Calculated properties

DFT (PBE) gives GaNiTb (space group #189) a K_0 of 94 GPa.

DFT (r2SCAN) predicts that CuH4Hf3 (space group #123) has an enthalpy of formation of -0.43 eV per atom.

DFT (r2SCAN) predicts that BeHLaSi (space group #129) has a spin polarization P of the electric current (P < 0 for minority spin) of 0.0 %.

DFT (PBEsol) gives 2H-CuAlO2 (space group P63/mmc) a G_VRH of 83.10 GPa, a VRH-averaged elastic modulus E of 216.7 GPa, a C11 of 302.5 GPa, a C12 of 77.67 GPa and a C13 of 96.66 GPa.

Experiment gives Ag2HgI4 (α (tetragonal)) a density of 6.02 g/cm³. r2SCAN+D4 predicts that Ag2HgI4 (space group P-42m) has a calculated density of 5.87 g/cc and an energy relative to competing phases of 2 meV/atom.

DFT (r2SCAN) predicts that Li2Pd2Sn (space group #166) has a redness minus yellowness (a* − b*) of -12.

DFT (PBE) predicts that Na4CuAs2 (space group R-3m) has a magnetization M of 0.00 Bohr magnetons per atom.

DFT (r2SCAN) gives CCd2Th3 (space group #65) an enthalpy of formation of -0.29 eV per atom.

DFT (PBEsol) gives WC-type molybdenum monophosphide a N(E) within ~0.2 eV of E_F of 0.384 states/eV per atom, an average Fermi velocity of 6.292 10⁵ m/s, a free-carrier plasma energy averaged over all directions of 5.554 eV, an ω_p (basal plane) of 5.255 eV, an intraband plasma frequency ω_p (E ∥ c) of 6.108 eV and a ρ × λ (directional average) of 11.05 10⁻¹⁶ Ω m².

PET-MAD corrected by r2SCAN, by heating in classical dynamics gives Ba2O9SrTi3 (space group #35) a first structural phase transition temperature (change in average-structure symmetry, MD with a DFT-corrected MLIP) of 188 K.

DFT (r2SCAN) predicts that SbTiV (space group #129) has a site magnetic moment (max.) of 1.41 Bohr magnetons, a magnetisation μ_0M of 0.00 T, an absolute value of the spin polarization at E_F of 0.0 % and an energy of the lowest non-ferromagnetic order relative to the ferromagnetic state of -56 meV per magnetic atom.

HSE (33% exact exchange) defect energies in mass action gives InAs with 47% GaAs, doped with 10^18.55 cm⁻³ Cd, grown at 800 °C with anion share 0.2 and 10^−1 bar of hydrogen, annealed at 400 °C a log10 of the free hole concentration p in cm⁻³ of 18.43, a log₁₀ of the concentration of compensating charges in cm⁻³ of 14.18 and a supersaturation (μ − μ_sat) of -0.0898 eV.

hybrid DFT (HSE06) predicts that Ca(ClO2)2 (space group P-1) has a calculated smallest direct gap of 4.36 eV.

DFT (PBE) predicts that BSe2Ta2 (space group #164) has an enthalpy of formation of -0.81 eV per atom.

LAK gives Al9CaPt2 (space group #191) a N(E) within ~0.4 eV of E_F of 0.301 states/eV per atom.

DFT (r2SCAN) gives BiNa2O6Sb (space group #146) an electron Fröhlich coupling constant α of 1.73, a Fröhlich polaron binding energy for electrons of 105.2 meV, a mean LO-phonon energy E_LO of 60 meV, an ε_∞ (polaron model input) of 3.58 and a static dielectric constant used in the polaron calculation of 8.5.

DFT (r2SCAN) gives AuGeSr (space group #194) a site magnetic moment (max.) of 0.08 Bohr magnetons, a magnetisation μ_0M of 0.04 T, an absolute value of the spin polarization at E_F of 48 % and an energy of the lowest non-ferromagnetic order relative to the ferromagnetic state of 10.6 meV per magnetic atom.

PET-OMat-S (machine-learned potential) predicts that B2NP (space group #115) has an excess enthalpy over a mechanical mixture of F-43m BP and F-43m BN of 532.4 meV/atom.

Experiment gives Mg (P63/mmc) a C13 of 22 GPa (hexagonal, single crystal), a C33 of 62 GPa (hcp, 298 K) and a C44 of 16.4 GPa (experimental value quoted from the AIP Handbook). DFT (PBEsol) predicts that hcp elemental magnesium (space group #194) has a C13 of 21.29 GPa, a C33 of 68.47 GPa, a C44 of 18.84 GPa, a free-carrier plasma energy averaged over all directions of 7.737 eV, an ω_p (basal plane) of 7.543 eV and an intraband plasma frequency ω_p (E ∥ c) of 8.111 eV.

r2SCAN+rVV10 predicts that BiMnRb (space group #129) has a calculated density of 5.88 g/cc, an energy relative to competing phases of -56 meV/atom and a crystal binding energy relative to isolated atoms of 2.66 eV per atom.

r2SCAN+rVV10 gives Na2PdI4 (space group P4/m) a mean atomic volume of 36.0 Å³ per atom.

at 0 K, r2SCAN predicts that Hg2MgS4Zn (space group #121) has a largest linear electro-optic coefficient at constant strain of 9.77 pm/V, a maximum clamped electro-optic figure of merit n³r of 153.8 pm/V and a clamped n³r/ε in the optimal direction (ε parallel to the applied field) of 10.64 pm/V.

DFT (r2SCAN) gives Hf3Ta5V16 (space group P-43m) a mean atomic volume of 15.4 Å³ per atom.

non-SCC DFTB (tight binding) gives silicon dicarbide (space group #164) (+0.5% equibiaxial strain in (0001)) (remark: without LO-TO splitting) a top zone-centre optical mode of 1160 1/cm.

DFT (PBE) gives cubic BaNbO3 (uniaxial strain ∥ [110]: +0.75%) a calculated density of 6.581 g/cc, a nearest-neighbor distance averaged over all atoms of 2.230 Å, a minimum first-shell coordination distance d_min of O of 2.057 Å, a longest O–neighbour distance in the first coordination sphere of 2.065 Å and a mean lateral strain ε_lat of -0.213 %.

r2SCAN+rVV10 predicts that AgPPt5 (space group #123) has an enthalpy of formation of -0.22 eV per atom.

r2SCAN+rVV10 gives RbK2InP2 (space group Ibam) a calculated density of 2.91 g/cc, an energy relative to competing phases of 26 meV/atom and a crystal binding energy relative to isolated atoms of 2.58 eV per atom.

DFT (LDA) predicts that hcp Sc (space group P63/mmc) (at 6 GPa) has a N(E) within ~0.2 eV of E_F of 1.713 states/eV per atom and an average Fermi velocity of 2.825 10⁵ m/s.

DFT (PBE) predicts that GeSi10Sn (space group #8) (remark: doubtful) has a low-frequency dielectric constant of 14.2.

DFT (r2SCAN) gives HgRbScTe3 (space group #63) an enthalpy of formation of -1.03 eV per atom.

WC gives boron nitride (space group #216) a reciprocal of the direction-averaged inverse hole effective mass of 0.522 m₀.

GW (G₀W₀@PBE) predicts that dilithium selenide (space group #225) (with the lattice vectors of Li2S) has a calculated band-gap energy of 4.22 eV.